Simulation summary

CaSiF6 [R-3]
functional: r2SCAN, of the electrons alone, at long wavelengths
linear birefringence: 0.007
refraction index: 1.399

Ba2CaSb2 [P-3m1]
functional: r2SCAN, of the electrons alone, at long wavelengths
linear birefringence: 0.149
refraction index: 2.981

Nb₂CaO₆ [P3̄]
functional: HSE06, of the electrons alone, at long wavelengths
linear birefringence: 0.353
refraction index: 1.968
observed: Nb2CaO6 (Pbcn): refractive index 2.19 (along c, immersion in S-Se melts)

VTlO₃ [Cm]
functional: r2SCAN, of the electrons alone, at long wavelengths
linear birefringence: 0.305
refraction index: 2.508

Ta₂O₄ICl [Amm2]
functional: r2SCAN, of the electrons alone
linear birefringence: 0.333
refraction index: 2.348

Al₂MgF₈ [C222]
functional: r2SCAN, of the electrons alone, at long wavelengths
linear birefringence: 0.008
refraction index: 1.323

NbLiS₂ [R3m]
functional: r2SCAN, of the electrons alone, at long wavelengths
linear birefringence: 1.302

PdPS [Pbcn]
functional: r2SCAN, of the electrons alone, at long wavelengths
linear birefringence: 0.974
refraction index: 3.486

PdK₂P₂ [Cmcm]
functional: r2SCAN, of the electrons alone, at long wavelengths
linear birefringence: 0.907
refraction index: 2.617

K2HgO2 [I4/mmm]
functional: HSE06, of the electrons alone, at long wavelengths
linear birefringence: 0.203
refraction index: 1.672

TlPbCl3 [Cmcm]
functional: r2SCAN, of the electrons alone
linear birefringence: 0.100
refraction index: 2.061

NaMo2P4H [P21/m]
functional: r2SCAN, of the electrons alone, at long wavelengths
linear birefringence: 1.479
refraction index: 4.115